| Crystal | Space group | Case | Method | Result | measured |
|---|---|---|---|---|---|
| CsCl-type YTl | - | - | GGA-PBEsol | mean linear thermal expansion coefficient at 300 K 15.98 10⁻⁶/K; mean Grüneisen parameter at 300 K 1.915; heat capacity at constant pressure at 300 K 51.28 J/(mol K); entropy at 298.15 K 98.52 J/(mol K) | - |
| ScNi2Pb | Fm-3m, cubic | - | PET-OMAD, quasi-harmonic to first order, at constant pressure (on a structure that the potential relaxed and DFT didn't) | heat capacity at constant pressure at 300 K by a learned potential 100.0 J/(mol K) | - |
| ordered Ga0.5Al0.5N | Pmn2_1, orthorhombic | - | PET-MAD, harmonic (on a structure that the potential relaxed and DFT didn't) | ratio of the lowest phonon gap's upper edge to its lower (1 if there is no gap) by a learned potential 1.08; zero-point energy by a learned potential 88.0 meV per atom; vibrational entropy at 298 K by a learned potential 25.8 J/(mol K); harmonic heat capacity at 298 K by a learned potential 32.4 J/(mol K) | - |
| AlB2-type HfB2 | P6/mmm | - | PET-OMAD-S (machine-learned potential) | lowest optical phonon at the zone centre (negative if imaginary) 417.6 cm⁻¹; mean linear thermal expansion coefficient at 300 K 5.122 10⁻⁶/K; thermal expansion coefficient across the c axis at 300 K 3.021 10⁻⁶/K; thermal expansion coefficient along the c axis at 300 K 9.325 10⁻⁶/K; mean Grüneisen parameter at 300 K 1.210; heat capacity at constant pressure at 300 K 50.58 J/(mol K) | linear thermal expansion coefficient 6.3 10⁻⁶/K (300 to 1300 K), linear thermal expansion coefficient 6.39 10⁻⁶/K (polycrystal, in the basal plane, 298 to 1023 K, high-temperature X-ray diffraction), linear thermal expansion coefficient 6.81 10⁻⁶/K (along c, 300 to 1000 K, X-ray diffraction), heat capacity 49.45 J/(mol K) (AlB2 type) |
| YLu3Pt4Sb4 | P-43m, cubic | - | GGA-PBEsol | mean linear thermal expansion coefficient at 300 K 9.197 10⁻⁶/K; mean Grüneisen parameter at 300 K 1.791; heat capacity at constant pressure at 300 K 294.1 J/(mol K); entropy at 298.15 K 477.1 J/(mol K) | - |
| CaPbTe2 | P4/mmm | - | GGA-PBEsol | mean linear thermal expansion coefficient at 300 K 21.30 10⁻⁶/K; mean Grüneisen parameter at 300 K 2.180; heat capacity at constant pressure at 300 K 101.92 J/(mol K); entropy at 298.15 K 194.04 J/(mol K) | - |
| HfIr3 | Pm-3m | - | PET-OMAD-S (machine-learned potential) | lowest optical phonon at the zone centre (negative if imaginary) 131.0 cm⁻¹; mean linear thermal expansion coefficient at 300 K 7.306 10⁻⁶/K; mean Grüneisen parameter at 300 K 2.261; heat capacity at constant pressure at 300 K 97.56 J/(mol K); entropy at 298.15 K 146.48 J/(mol K) | - |
| LuNi4P2 | P4_2/mnm, tetragonal | - | PBEsol+DMFT at 600 K with a fixed double counting, paramagnetic | paramagnet's gap by DMFT 0.0 eV; mass enhancement by DMFT 1.3; electronic heat capacity coefficient γ by DMFT, per formula unit 12.2 mJ/(mol K²); largest instantaneous local moment along one axis by DMFT 1.01 μB; paramagnet's largest lasting local moment along one axis by DMFT 0.1 μB | band gap 0 eV (a metal, no gap), Sommerfeld coefficient 15.61 mJ/(mol K²) (below 10 K, from the heat capacity, on a polycrystal) |
| CsLiBrCl | P4/nmm, tetragonal | - | PBEsol, quasi-harmonic to first order, at constant pressure, with the electrons' part, if any | heat capacity at constant pressure at 300 K by PBEsol 103.2 J/(mol K) | - |
| chromium(III) oxyhydroxide (CrO(OH)) | Pmn2_1, orthorhombic | - | a learned potential, quasi-harmonic to first order, at constant pressure, on a structure that the potential relaxed and DFT didn't | heat capacity at constant pressure at 300 K by a learned potential 55.2 J/(mol K) | - |
| lanthanum oxyselenide (La2O2Se) | P-3m1, trigonal | temperature: 300 | PET-OMat, anharmonic (SCPH), at 300 K, on a structure that the potential relaxed and DFT didn't | volume at 300 K by SCPH in a learned potential 21.15 Å³ per atom; vibrational entropy at 300 K by SCPH in a learned potential 151.0 J/(mol K) | volume 20.44 Å³/atom (diffraction) |
| BaAgAs | P63/mmc | - | GGA-PBEsol | entropy at 298.15 K 134.34 J/(mol K) | - |
| rock salt lanthanum monotelluride | Fm-3m, cubic | - | PBEsol with the coupling to phonons | Sommerfeld coefficient γ 5.08 mJ/(mol K²) | Sommerfeld coefficient 5.24 mJ/(mol K²) (NaCl type, separated from specific heat at medium temperatures) |
| Li2RhSb | F-43m, cubic | - | PBEsol, quasi-harmonic to first order, at constant pressure, with the electrons' part, if any | heat capacity at constant pressure at 300 K by PBEsol 91.6 J/(mol K) | - |
| L21 ScAg2In | - | - | GGA-PBEsol | lowest optical phonon at the zone centre (negative if imaginary) 98.92 cm⁻¹; mean linear thermal expansion coefficient at 300 K 15.73 10⁻⁶/K; mean Grüneisen parameter at 300 K 2.169; heat capacity at constant pressure at 300 K 100.52 J/(mol K); entropy at 298.15 K 168.28 J/(mol K) | - |
| YHg | Pm-3m, cubic | - | GGA-PBEsol | mean linear thermal expansion coefficient at 300 K 13.11 10⁻⁶/K; mean Grüneisen parameter at 300 K 1.725; heat capacity at constant pressure at 300 K 51.46 J/(mol K); entropy at 298.15 K 101.20 J/(mol K) | - |
| NaCl-type zirconium monophosphide (ZrP) | - | - | PBEsol, quasi-harmonic to first order, at constant pressure | heat capacity at constant pressure at 300 K by PBEsol 45.6 J/(mol K) | - |
| aluminium antimonide (AlSb) | - | - | GGA-PBEsol | mean linear thermal expansion coefficient at 300 K 3.816 10⁻⁶/K; mean Grüneisen parameter at 300 K 0.479; heat capacity at constant pressure at 300 K 45.64 J/(mol K); entropy at 298.15 K 66.68 J/(mol K) | linear thermal expansion coefficient 4.7 10⁻⁶/K (298 K), Grüneisen parameter 0.6 (high-temperature value, thermal expansion), heat capacity 10.92 cal/(mol K) (273.15 K), standard entropy 15.53 cal/(mol K) (298 K) |
| strontium monoxide (SrO) | P6_3/mmc, hexagonal | temperature: 300 | self-consistent phonons (a learned potential corrected by PBEsol, on DFT's structure as the potential relaxed it when warm) | vibrational entropy at 300 K by SCPH in a potential corrected to PBEsol 54.6 J/(mol K); temperature from which it is stable by SCPH in a potential corrected to PBEsol 0.0 K | SrO (Fm-3m): standard entropy 55.52 J/(mol K) (298 K) |
| ordered ZnTe0.25S0.75 | P-43m, cubic | - | PET-OMAD-S (machine-learned potential) | mean linear thermal expansion coefficient at 300 K 6.298 10⁻⁶/K; mean Grüneisen parameter at 300 K 0.705; heat capacity at constant pressure at 300 K 46.22 J/(mol K); entropy at 298.15 K 65.38 J/(mol K) | - |
| TmNi2Sn | Fm-3m | - | r2SCAN, quasi-harmonic to first order, at constant pressure, with the electrons' part, if any | heat capacity at constant pressure at 300 K by r2SCAN 102.4 J/(mol K) | - |
| RbCu2As4 | Cmce, orthorhombic | element: Rb | PBEsol, harmonic | ratio of the lowest phonon gap's upper edge to its lower (1 if there is no gap) by PBEsol 1.05; zero-point energy by PBEsol 25.9 meV per atom; vibrational entropy at 298 K by PBEsol 275.8 J/(mol K); harmonic heat capacity at 298 K by PBEsol 166.6 J/(mol K); mean frequency of Rb's vibrations by PBEsol 64 cm⁻¹; root-mean-square displacement of Rb along one axis at 298 K by PBEsol 0.163 Å | - |
| AcTe | Fm-3m, cubic | - | PBEsol, harmonic, at constant volume | harmonic heat capacity at 298 K by PBEsol 49.0 J/(mol K) | - |
| L12 CuPt3 | Pm-3m, cubic | - | GGA-PBEsol | mean linear thermal expansion coefficient at 300 K 8.888 10⁻⁶/K; mean Grüneisen parameter at 300 K 2.422; heat capacity at constant pressure at 300 K 100.00 J/(mol K); entropy at 298.15 K 150.44 J/(mol K) | - |